Calculated properties

compound; symmetry; case; method; remark; result; experimental value
D0a Ni3Mo; -; at 300 K; r2SCAN; -; "frequency at 50% cumulative lattice thermal conductivity 138 cm^-1; frequency at 90% cumulative lattice thermal conductivity 218 cm^-1"; -
VSr3Si2O8; P-3m1; -; r2SCAN+U; -; "pressure derivative of the band gap 21.4 meV/GPa; theoretical V(dE_g/dV) -2.34 eV; theoretical rate of change of the minimum vertical gap with the natural logarithm of volume -2.73 eV; volume dependence of the magnetic moment, ∂ln m/∂ln V 0.04; bulk modulus (K) 109 GPa"; -
MgH2; Pnma; -; r2SCAN; -; "electron m* (∥ b) 0.33 mₑ; conduction-band effective mass along c 0.56 mₑ; electron m* (∥ a) 0.75 mₑ"; -
PdPtSr4; C2/m; -; PET-OMat-S (machine-learned potential); -; formation energy -0.51 eV atom⁻¹; -
MnP4O11; P2_1/c; -; r2SCAN+U; the magnetic order is undecided; "maximum local moment m_max 4.29 μB; μ_0M_s 0.00 T; energy by which FM order is favored over the best competing order 0.0 meV per magnetic atom"; -
PtB; R-3m; -; r2SCAN; -; "DOS at the Fermi level (SOC included) 0.16 per eV per atom; spin-orbit-corrected cohesive energy E_coh 5.86 eV atom⁻¹"; -
CeCm5N6; C2/m; -; r2SCAN; -; density of states at the Fermi energy 0.24 per eV per atom; -
Pt4MnSr2Sb3; P-4m2; -; r2SCAN; -; average volume per atom 22.5 Å³/atom; -
HfFe2Sb; Fm-3m; -; r2SCAN; -; "spectral position of the reflectivity minimum 500 nm; R at the reflectance dip 41 %"; -
ZnPt2Hf; P4/mmm; -; HSEsol+SOC; -; average volume per atom 15.7 Å³/atom; -
FeTiP; P2_1/m; -; r2SCAN; -; formation energy -0.98 eV atom⁻¹; -
Cs2NbSBr5; I4mm; -; HSE06; -; theoretical electronic band gap 2.31 eV; -
Ti3O3N2; Cm; -; r2SCAN; -; "distance between the nearest titanium and nitrogen atoms 1.88 angstrom; distance between the nearest titanium and oxygen atoms 1.88 angstrom"; -
Cs2Se2; Pbam; -; r2SCAN+rVV10; -; "shortest Se–Se distance 2.41 angstrom; distance between the nearest cesium and selenium atoms 3.58 angstrom"; -
RbKSr2Bi2; P4mm; -; r2SCAN+rVV10; -; energy separation ΔE to the next valence band 0.00 eV; -
VIr4Ni3; I4/mmm; -; PET-OMat-S (machine-learned potential); -; average volume per atom 13.0 Å³/atom; -
LaNi4B; P6/mmm; -; r2SCAN; -; "unscreened Drude ħω_p 3.36 eV; unscreened plasma energy (minimum over polarisation directions) 2.37 eV; Q_LSP (−ε′/ε″) at 633 nm 0.06; percentage of solar radiation absorbed by an opaque slab 40 %; visible light transmittance of a 10 nm film 20 %; ⟨ε2^inter⟩ (800–2500 nm) 41"; -
Cr2TeSe2; Immm; -; r2SCAN; -; "Cr 3d projected DOS at the Fermi level (states/eV per Cr atom) 0.36; Te 5s projected DOS at the Fermi level (states/eV per Te atom) 0.008; Te 5p projected DOS at the Fermi level (states/eV per Te atom) 0.43; Se 4p projected DOS at the Fermi level (states/eV per Se atom) 0.12"; -
VCu2BiO6; P-1; -; r2SCAN; -; "pressure derivative of the band gap -1.6 meV/GPa; theoretical V(dE_g/dV) 0.14 eV; theoretical rate of change of the minimum vertical gap with the natural logarithm of volume 0.33 eV; volume dependence of the magnetic moment, ∂ln m/∂ln V 0.18; bulk modulus (K) 88.0 GPa"; -
CaPt6B2; P6/mmm; -; PBEsol+SOC; -; average volume per atom 16.0 Å³/atom; -
Fm-3m BaS(100) on Fm-3m RbI(100); -; -; r2SCAN+rVV10; -; "interfacial work of separation 0.230 J/m^2; minimum atom–atom distance between film and substrate 3.42 angstrom; interface dipole Δ -0.134 eV"; -
TaCoZn2; P4mm; -; r2SCAN; -; "ε2 at 3 eV excluding the intraband (Drude) term 16; ε2 at 5 eV excluding the intraband (Drude) term 12"; -
Gd3AmZr4O14; R-3m; -; HSE06; -; theoretical direct band gap 3.47 eV; -
SrSm2Al2O7; I4/mmm; -; r2SCAN; -; "shear modulus 114 GPa; modulus of elasticity 285 GPa"; shear modulus 109.1 GPa (polycrystal, sound velocity), Young's modulus 252.3 GPa (polycrystal, 94.8% dense, sound velocity)